DFT results

Task: estimate the r2SCAN result for hexagonal InNiY (P6̄2m).
Answer: ΔHf -0.57 eV per atom

Task: estimate the LDA result for tetragonal Mo₄W₂TaNb (P4/mmm) (remark: doubtful: it includes the strain energy of another functional's geometry).
Answer: ΔHf -0.11 eV per atom

Q: What does r2SCAN give for orthorhombic PbSrGe (Pnma)?
A: The ΔHf is -0.43 eV per atom.

Q: What does r2SCAN+U give for orthorhombic Ti₂Zn₂O₅ (Cmc2₁)?
A: The ΔHf is -2.54 eV per atom.

Task: estimate the r2SCAN+rVV10 result for rhombohedral NpK₂I₆ (R3̄).
Answer: ΔHf -1.40 eV per atom

Task: estimate the r2SCAN result for Ni8AlGe2 (C2/m).
Answer: ΔHf -0.24 eV per atom

Q: What does WC give for rhombohedral Ga₃In₂NSb₄ (R3m) (remark: doubtful: it includes the strain energy of another functional's geometry)?
A: The ΔHf is 0.13 eV per atom.

Q: What does r2SCAN give for hexagonal Ga₂PdLa₆ (P6̄2m)?
A: The ΔHf is -0.50 eV per atom.

Task: estimate the MACE-MPA-0 (machine-learned potential) result for AgRhGeS4 (Imma).
Answer: ΔHf -0.34 eV per atom

Task: estimate the r2SCAN result for tetragonal ScBa₂O₃F (I4mm).
Answer: ΔHf -3.54 eV per atom

Task: estimate the r2SCAN result for tetragonal Ga₂AuHf (P4/mmm).
Answer: ΔHf -0.46 eV per atom

Q: What does r2SCAN give for rhombohedral Sc₇CCl₁₂ (R3)?
A: The ΔHf is -2.16 eV per atom.

Task: estimate the r2SCAN result for tetragonal Bi₂Li₂O₂SSe (P4mm) (remark: doubtful: it includes the strain energy of another functional's geometry).
Answer: ΔHf -1.24 eV per atom

Q: What does PBE+D3 give for monoclinic Pb₂VO₈Se₂Cl (P2₁) (remark: D3 may have made this false)?
A: The ΔHf is -1.38 eV per atom.

Q: What does r2SCAN give for monoclinic Au₂Pd₂Hf (C2/m)?
A: The ΔHf is -0.61 eV per atom.

Task: estimate the LAK result for alpha-PbAlO₄B.
Answer: ΔHf -2.54 eV per atom

Q: What does r2SCAN give for tetragonal Ga₃Mn (P4₂/mnm)?
A: The ΔHf is -0.09 eV per atom.

Q: What does r2SCAN give for NaLiPdO2 (Imm2)?
A: The ΔHf is -1.31 eV per atom.

Q: What does r2SCAN give for orthorhombic Cu₃Ni (Pnma)?
A: The ΔHf is 0.03 eV per atom.

Task: estimate the r2SCAN result for orthorhombic Nb₂PS (Pmm2).
Answer: ΔHf -1.14 eV per atom

Task: estimate the BLYP result for wurtzite GaN (P63mc).
Answer: ΔHf -0.35 eV per atom
Measurements on GaN (P63mc) find a formation enthalpy of -160 kJ/mol.

Task: estimate the r2SCAN result for cubic GaFeCo₂ (Fm3̄m).
Answer: ΔHf -0.25 eV per atom
Measurements on it find a formation enthalpy of -103 kJ/mol, or -0.267 eV per atom (at 298 K, by direct synthesis calorimetry).

Q: What does r2SCAN give for orthorhombic Nb₂C (diniobium carbide) (Pnma)?
A: The ΔHf is -0.59 eV per atom.
Measurements on Nb2C (phase not stated) find a formation enthalpy of -185.8 kJ/mol (298 K).

Task: estimate the PBEsol result for rhombohedral CdFr₄P₂ (R3̄m).
Answer: ΔHf -0.27 eV per atom

Task: estimate the r2SCAN+rVV10 result for monoclinic Rb₃SiTe₃ (C2/m).
Answer: ΔHf -0.98 eV per atom

Q: What does SCAN+rVV10 give for hexagonal VZrN₂ (P6̄) (remark: doubtful: it includes the strain energy of another functional's geometry)?
A: The ΔHf is -1.43 eV per atom.

Q: What does r2SCAN give for monoclinic ZnAl₂S₄ (zinc thioaluminate) (Cc)?
A: The ΔHf is -1.10 eV per atom.

Q: What does PBEsol give for tetragonal AlMoNb₄ (P4/mmm)?
A: The ΔHf is -0.11 eV per atom.

Q: What does PET-OMat-S (machine-learned potential) give for monoclinic ThAg₂K₂S₄ (C2/m)?
A: The ΔHf is -1.19 eV per atom.

Q: What does r2SCAN+rVV10 give for monoclinic Cu₂NiGeP₄ (Cm)?
A: The ΔHf is -0.06 eV per atom.

Task: estimate the RPA@r2SCAN result for orthorhombic TaP (tantalum phosphide) (Cmcm).
Answer: ΔHf -0.65 eV per atom

Task: estimate the r2SCAN+rVV10 result for orthorhombic SnCa₂Se₄ (Pnma).
Answer: ΔHf -1.49 eV per atom